Simulation summary

Crystal  Symmetry  System  Method  Mean atomic volume [Å^3/atom]  measured
sodium iodide  P63mc, hexagonal  -  PBE  45.8  NaI (Fm-3m): volume 33.90 Å³/atom (diffraction)
KMgSb  P4/nmm, tetragonal  -  r²SCAN+rVV10  31.4  volume 31.65 Å³/atom (diffraction)
cubic cesium silver indium chloride  -  -  PET-OMAD-S (machine-learned potential)  28.0  volume 28.68 Å³/atom (213 K, diffraction)
Ta3Al  P63/mmc, hexagonal  -  MACE-MPA-0 (machine-learned potential)  17.3  -
c-boron arsenide  -  +2.4% biaxial strain parallel to (001)  PBE+D3  14.2  unstrained BAs (F-43m): volume 13.63 Å³/atom (diffraction)
Re2Al  I4/mmm  -  PBE  14.5  -
ZrFe2Ir5  I4/mmm, tetragonal  -  PBE  14.5  -
Co7Ni3Ga4  R3, rhombohedral  -  r²SCAN  11.3  -
Au2AgIn  Pmmn, orthorhombic  -  r²SCAN  18.4  -
TiNb2Mo  F-43m  -  r²SCAN  16.9  -
In2AlN3  I-4m2  +3.6% uniaxial strain along [001]  PBEsol  13.7  -
lanthanum fluorosulfide  P4/nmm, tetragonal  -  r²SCAN  19.1  volume 18.96 Å³/atom (diffraction)
Bi2ReO6Cl  P-3m1, trigonal  -  r²SCAN+rVV10  21.0  -
B1 tantalum carbide  -  -  PBEsol  11.0  volume 11.04 Å³/atom (diffraction)
MgAg7  I4/mmm  -  r²SCAN  17.4  -
SrNb3O6  P6322, hexagonal  non-spin-polarized  r²SCAN  14.3  -
MgNi5  F-43m, cubic  -  r²SCAN  11.9  -
PbCu2Sn3S8  R-3m, rhombohedral  -  r²SCAN  24.6  -
LiSb3O4Br2  Amm2, orthorhombic  -  r²SCAN  17.6  -
hcp lutetium  -  -  PBE  29.1  volume 29.50 Å³/atom (diffraction)
Ag2PSe3  R-3  -  r²SCAN+D4  22.4  Ag2PSe3 (P212121): volume 22.54 Å³/atom (diffraction)
Hf2CN  P4/mmm, tetragonal  -  PET-OMAD-S (machine-learned potential)  11.8  -
MgAuSb  P63mc  -  PBE  23.4  -
rock-salt thallium bromide  -  -  r²SCAN+rVV10  36.0  TlBr (Pm-3m): volume 31.52 Å³/atom (diffraction)